DFT results

hybrid DFT (HSE06) gives Na3LaO3 (#148) a calculated minimum direct band gap of 4.41 eV, a density of 3.88 g cm⁻³ and an energy relative to the most stable decomposition products of 55 meV per atom.
r2SCAN+rVV10 gives C14H10CuN4O6S2 (P-1) a calculated minimum direct band gap of 1.85 eV.
hybrid DFT (HSE06) predicts that TbP3S6 (P21/m) (remark: 4f levels left out) has a calculated minimum direct band gap of 0.99 eV.
hybrid DFT (HSE06) predicts that C8H12NO5PS2 (#11) has a calculated minimum direct band gap of 5.30 eV and a calculated SOC-corrected band gap of 5.27 eV.
hybrid DFT (HSE06) gives ilmenite sodium antimonate (#148) a calculated minimum direct band gap of 4.86 eV, a calculated SOC-corrected band gap of 4.69 eV and a calculated lowest direct energy gap with spin–orbit effects of 4.85 eV. Measurements on it find a band gap of 3.6 eV (ilmenite).
hybrid DFT (HSE06) gives LiGa(CO3)2 (#148) a calculated minimum direct band gap of 6.68 eV and a calculated SOC-corrected band gap of 5.87 eV.
hybrid DFT (HSE06) predicts that NaBa4B10O18BrF2 (#14) has a calculated minimum direct band gap of 6.28 eV and a calculated SOC-corrected band gap of 6.24 eV.
hybrid DFT (HSE06) gives GaNb4Te4Se4 (#216) a calculated minimum direct band gap of 0.85 eV.
hybrid DFT (HSE06) predicts that Sr3MgPdO6 (#167) has a calculated minimum direct band gap of 4.04 eV and a calculated SOC-corrected band gap of 3.99 eV.
B3LYP predicts that CsVO3 (cesium metavanadate) (#57) (using the r²SCAN-relaxed structure) (remark: it relaxed far from the starting structure) has a calculated minimum direct band gap of 5.01 eV.
r2SCANh predicts that Sr2HfZrSe2S4 (P21/m) has a calculated minimum direct band gap of 1.46 eV, a calculated SOC-corrected band gap of 1.42 eV, a density of 5.11 g cm⁻³ and an energy relative to the most stable decomposition products of 28 meV per atom.
hybrid DFT (HSE06) gives ordered Rb0.5K0.5MnBr3 (#15) a calculated minimum direct band gap of 4.88 eV.
hybrid DFT (HSE06) predicts that CaAg2F4 (Cmmm) has a calculated minimum direct band gap of 2.88 eV and a calculated SOC-corrected band gap of 2.83 eV.
hybrid DFT (HSE06) gives KTl2NpF8 (#119) a calculated minimum direct band gap of 2.05 eV.
hybrid DFT (HSE06) predicts that ordered CuAlSe1.5S0.5 (#5) has a calculated minimum direct band gap of 2.51 eV.
hybrid DFT (HSE06) predicts that MgMoO4 (I41/amd) has a calculated minimum direct band gap of 5.18 eV and a calculated SOC-corrected band gap of 5.18 eV. Measurements on MgMoO4 (C2/m) find an optical gap of 4.97 eV (the energy at which the edge's Urbach tails converge, from 100 to 500 K, by optical absorption, on a single crystal).